DFT results

1. α-chromium: optB86b-vdW longitudinal velocity of sound 7.21 km/s, transverse sound velocity 4.18 km/s, Debye characteristic temperature 606 K [measured: longitudinal speed of sound 6622 m/s (bcc, polycrystal), transverse speed of sound 4.005 km/s (polycrystal, 293 K), Debye temperature 630 K (compiled low-temperature limit)]
2. TaTe4Cl bilayer: r2SCAN+rVV10 (remark: this method failed a lab check: work of separation) ideal work of separation 0.317 J m-2
3. Ga2S2Te (Cc, monoclinic), point defect Va_S, site 4a at 0.19 0.09 0.61: r2SCAN+rVV10 with HSE06 band edges number of unpaired electrons (q = +2) 0.00, number of unpaired electrons (q = 0) 0.00, number of unpaired electrons (q = -1) 1, number of unpaired electrons (q = -2) 0.00
4. CdSnTe2 (P4/mmm): HSE06 V/N 29.8 A^3/atom
5. AgSnTe2 (R-3m, rhombohedral): r2SCAN+rVV10 calculated VBM–CBM gap 0.00 eV
6. SSc6Se2 (P2_1/c, monoclinic), (010) face, outermost layer Sc, subsurface S: r²SCAN E_vac − E_F 3.06 eV
7. FeNi2Ir (P4/mmm): r2SCAN + spin-orbit coupling magnetic anisotropy constant K -1.82 MJ/m³, magneto-crystalline anisotropy energy E_MCA -0.18 meV per magnetic atom, spin magnetization 1.30 T
8. RhSbSe (Pca2_1, orthorhombic): r²SCAN selenium electric field gradient (V_zz) 9.25 ×10²¹ V/m², (V_xx − V_yy)/V_zz at the Se site 0.20